Simulation summary

β-Si<sub>3</sub>N<sub>4</sub>, C–O defect pair (C<sub>Si</sub>–O<sub>i</sub>) by r2SCAN meta-GGA (remark: C_Si–O_i(-4) can rearrange into a lower defect; some electrons of C_Si–O_i(-4) may be the host's own; C_Si–O_i(-4) may not be converged; some electrons of C_Si–O_i(-6) may be the host's own; C_Si–O_i(-6) may not be converged; C_Si–O_i can rearrange into a lower defect) -> transition level above valence band (-4/-6) 5.15 eV
RbLiHfS3 in Cmcm, at 300 K by r2SCAN meta-GGA -> lattice thermal conductivity 2.7 W/(m K), isotopically pure lattice thermal conductivity 2.7 W/(m K), lattice thermal conductivity in 100 nm grains 2.0 W/(m K), lattice thermal diffusivity 1.7 mm²/s, isochoric heat capacity 1.62 MJ/(m³ K), heat capacity weighted anharmonic linewidth percent of frequency 2.8
SrGeO<sub>3</sub> in P-1, triclinic, native Ge interstitial by r2SCAN with HSE06 band edges (remark: further charges may be stable) -> zero phonon line (electron capture at charge +4) 3.49 eV, relaxation energy (electron capture at charge +4) 1.72 eV, mean phonon energy (electron capture at charge +4) 36 meV, lower bound on the Huang Rhys factor (electron capture at charge +4) 47.7, emission peak if radiative (electron capture at charge +4) 1.77 eV
Cd<sub>2</sub>GeSiAs<sub>4</sub> in I-4, tetragonal by DFT-LDA -> elastic constant C33 89.21 GPa, elastic constant C44 44.81 GPa, Poisson's ratio (Hill average) 0.289, longitudinal speed of sound in a polycrystal 4.533 km/s, transverse speed of sound in a polycrystal 2.469 km/s, elastic Debye temperature 285.2 K
ScV2Ru5B2 in Cmmm by r2SCAN meta-GGA -> magnetic moment 0.00 μB per atom
Ni<sub>4</sub>Cu<sub>3</sub>Ga<sub>2</sub> in P-3m1, trigonal by r2SCAN meta-GGA -> nearest neighbours (Cu–Cu) 2.42 Å, nearest neighbours (Ni–Cu) 2.43 Å, nearest neighbours (Ni–Ga) 2.44 Å
Ag<sub>5</sub>Sb in Amm2, orthorhombic by r2SCAN meta-GGA -> electrons per atom (filled shells, Ag 4d) 9.9, band centre from the Fermi level (filled shells, Ag 4d) -4.81 eV, electrons per atom (filled shells, Sb 5s) 1.8, band centre from the Fermi level (filled shells, Sb 5s) -9.35 eV, electrons per atom (filled shells, Sb 5p) 3.7, band centre from the Fermi level (filled shells, Sb 5p) -3.68 eV
B3 BeS, substitutional N impurity at the S site, in the growth that favours it most by r2SCAN with HSE06 band edges (remark: further charges may be stable) -> formation energy with Fermi level in mid gap 1.11 eV
Sr<sub>2</sub>BN<sub>2</sub>F in Pnma, orthorhombic, (210)-oriented surface, terminated by N over F, from the bulk band edges by r2SCAN meta-GGA -> surface electron affinity 0.96 eV
Ba<sub>2</sub>Au<sub>6</sub>Ge in P-3m1, trigonal by r2SCAN meta-GGA -> absorption of a small sphere in water (400 to 700 nm) 23 μm²/μm³, absorption of a small sphere in water (700 to 1350 nm) 6.0 μm²/μm³
Lu<sub>4</sub>FeSbO<sub>10</sub> in Pm, monoclinic by r2SCAN+U -> bulk modulus 170 GPa
CoSc<sub>7</sub>Br<sub>12</sub> in R-3, rhombohedral by r2SCAN+SOC (remark: The undoped crystal's own electrons and holes change the coefficient by 10 μV/K or more up to 10¹⁹ per cm³ at 300 K, up to 10²¹ at 600 K and up to 10²¹ at 900 K, and the second set's often at heavier doping and lower temperature too. Those values hang on the gap, and on giving electrons and holes the same relaxation time. r2SCAN usually makes a gap too narrow. HSE06 gives these bands a gap of 0.64 eV) -> undoped Seebeck coefficient (300 K) 217 μV/K, undoped Seebeck coefficient (600 K) 157 μV/K, undoped Seebeck coefficient (900 K) 129 μV/K
In3Ga2As5 in I-4m2 by r2SCAN meta-GGA -> volume 26.1 Å³ per atom
LaAlO<sub>3</sub> in I4/mcm, tetragonal by r2SCAN meta-GGA -> calculated least direct gap 4.16 eV; vs observed: LaAlO3 (R-3c): band gap 5.6 eV (single crystal, optical measurement)
K<sub>2</sub>LiPu<sub>3</sub>O<sub>12</sub> in R-3m, rhombohedral by r2SCAN meta-GGA -> electron density of states mass 3.5 m_e, effective density of conduction states at 300 K 1.6e+20 per cm³, distance to the next conduction band of its spin 0.25 eV, distance to the conduction bottom of the other spin 0.08 eV, hole mass 5.3 m_e, hole density of states mass 4.0 m_e
MnNiF6 in R-3 by sX-LDA -> electron effective mass 2.66 electron masses
La<sub>2</sub>YRh<sub>4</sub>Sb<sub>3</sub> in P-4m2, tetragonal by r2SCAN meta-GGA -> field gradient Vzz (La) 6.42 ×10²¹ V/m², field gradient's asymmetry (La) 0.01, quadrupole coupling size (La) 32.0 MHz, highest NQR line (La) 6.85 MHz, field gradient Vzz (Y) 9.89 ×10²¹ V/m², field gradient's asymmetry (Y) 0.00
Ta<sub>4</sub>CoP in P4/mcc, tetragonal by r2SCAN meta-GGA -> bulk modulus 236 GPa
Cu(NH<sub>3</sub>)<sub>2</sub>Cl<sub>2</sub> in Cmcm, orthorhombic by r2SCAN+U+rVV10 -> Neel temperature 17 K, mean field temperature 27 K, Curie Weiss temperature -24 K, magnon bandwidth 15 meV, fastest magnon speed 11 km/s, slowest magnon speed 1.5 km/s
Zr<sub>2</sub>RuIn in P2/m, monoclinic by r2SCAN meta-GGA -> nearest neighbours (Zr–Ru) 2.74 Å, nearest neighbours (In–In) 3.17 Å
HgSb<sub>2</sub>S<sub>4</sub> in C2/m, monoclinic by r2SCAN+D4 -> volume 25.2 Å³ per atom
Mg<sub>17</sub>Al<sub>11</sub>Si in Cm, monoclinic by r2SCAN meta-GGA -> mean Bader basin volume (Mg) 8.3 Å³, mean Bader basin volume (Al) 35.3 Å³, mean Bader basin volume (Si) 38.2 Å³
ZrIrAl<sub>5</sub> in P4/mmm, tetragonal by r2SCAN meta-GGA -> bulk modulus 127 GPa
C<sub>13</sub>H<sub>9</sub>ClN<sub>4</sub>OS in P-1, triclinic by r2SCAN+rVV10 -> energy above hull 325 meV/atom, cohesive energy 5.09 eV/atom, density 1.66 g/cm³